Task: estimate the r²SCAN result for HfSnO4 (space group I41/amd).
Answer: cell volume per atom 12.9 Å3/atom

Q: What does r²SCAN give for Nb2BaKO6 (space group P4/mmm)?
A: The cell volume per atom is 13.3 Å3/atom.

Task: estimate the optB88-vdW result for δ-WN (space group P-6m2).
Answer: cell volume per atom 10.3 Å3/atom
Measurements on it find a volume of 10.23 Å³/atom (diffraction).

Task: estimate the r²SCAN+rVV10 result for IrY2LaI3 (space group P2_1/m).
Answer: cell volume per atom 32.8 Å3/atom

Q: What does r²SCAN give for ZnLi2SiO4 (space group I-42m)?
A: The cell volume per atom is 10.0 Å3/atom.

Task: estimate the GGA-PBE result for alpha-ThSi2-type LaSi2.
Answer: cell volume per atom 21.7 Å3/atom

Task: estimate the r²SCAN result for PdLi2H (space group R-3m).
Answer: cell volume per atom 10.8 Å3/atom

Task: estimate the r²SCAN result for FeAsTe (space group P21/c).
Answer: cell volume per atom 17.9 Å3/atom

Task: estimate the CHGNet 0.3.0+D3(BJ) (machine-learned potential) result for zincblende GaSb (space group F-43m).
Answer: cell volume per atom 28.3 Å3/atom

Q: What does r²SCAN give for Pt5TaSi (space group P4/mmm)?
A: The cell volume per atom is 15.5 Å3/atom.

Task: estimate the r²SCAN+rVV10 result for Rb4RaU3O12 (space group Amm2) (no spin).
Answer: cell volume per atom 18.5 Å3/atom

Q: What does vdW-DF-C09 give for Au2Bi2PNCl2 (space group R3m)?
A: The cell volume per atom is 23.0 Å3/atom.

Task: estimate the PET-OMat-S+D3(BJ) (machine-learned potential) result for PtS2 (space group P-3m1).
Answer: cell volume per atom 17.2 Å3/atom
Experimentally, PtS2 (P-3m1) has a volume of 18.26 Å³/atom (diffraction).

Q: What does GGA-PBEsol give for L11 PtCu (space group R-3m) (at 20 GPa)?
A: The cell volume per atom is 12.5 Å3/atom.

Task: estimate the r²SCAN+rVV10 result for Cs3LaSb2 (space group Ibam).
Answer: cell volume per atom 52.0 Å3/atom

Q: What does GGA-PBE give for ordered CdS0.5Se0.5 (space group P-4m2) (-1.5% biaxial strain in the (110) plane)?
A: The cell volume per atom is 27.6 Å3/atom.

Q: What does GGA-PBE give for tetragonal CeC2 (space group I4/mmm)?
A: The cell volume per atom is 15.0 Å3/atom.
As measured, it has a volume of 16.21 Å³/atom (diffraction).

Task: estimate the GGA-PBEsol result for Rb2Na3C2N7 (space group Fmmm).
Answer: cell volume per atom 14.9 Å3/atom

Q: What does r²SCAN+rVV10 give for As2O3 (space group Fdd2)?
A: The cell volume per atom is 16.7 Å3/atom.
In the lab, As2O3 (P21/c) shows a volume of 15.41 Å³/atom (diffraction).

Q: What does GGA-PBEsol give for SrZnGeO4 (space group I-4)?
A: The cell volume per atom is 14.2 Å3/atom.

Q: What does SevenNet-l3i5 (machine-learned potential) give for TiTaW (space group Imma) (-2.4% uniaxial strain along [001])?
A: The cell volume per atom is 17.0 Å3/atom.

Q: What does r²SCAN give for Li2TlIn (space group Fm-3m)?
A: The cell volume per atom is 19.8 Å3/atom.

Task: estimate the HSE result for NbNaO2 (space group R3m).
Answer: cell volume per atom 10.9 Å3/atom
In the lab, NbNaO2 (P63/mmc) shows a volume of 11.01 Å³/atom (diffraction).

Task: estimate the GGA-PBEsol result for ZrSnS4 (space group I-4).
Answer: cell volume per atom 27.9 Å3/atom

Q: What does r²SCAN give for Fe2SrP2 (space group I4/mmm)?
A: The cell volume per atom is 17.7 Å3/atom.

Task: estimate the r²SCAN+U result for WCrCl6F (space group P4_2/mmc).
Answer: cell volume per atom 24.5 Å3/atom

Q: What does SevenNet-l3i5+D3(BJ) (machine-learned potential) give for ZnSiN2 (space group R3m) (-1.5% biaxial strain in the (0001) plane)?
A: The cell volume per atom is 10.2 Å3/atom.

Task: estimate the r²SCAN result for Ta3W2Ge3C (space group P63/mcm).
Answer: cell volume per atom 14.6 Å3/atom

Q: What does HSE give for In2Si2O7 (space group C2/m)?
A: The cell volume per atom is 12.0 Å3/atom.
As measured, it has a volume of 11.89 Å³/atom (300 K, diffraction).

Task: estimate the r²SCAN+rVV10 result for GaRh2Fe3 (space group P-3m1).
Answer: cell volume per atom 12.8 Å3/atom

Task: estimate the r²SCAN+D4 result for Ag2S (space group R-3m).
Answer: cell volume per atom 22.9 Å3/atom
When Ag2S (P21/c) is measured, the volume is 18.93 Å³/atom (diffraction).

Q: What does r²SCAN give for PtYbF6 (space group R-3)?
A: The cell volume per atom is 15.1 Å3/atom.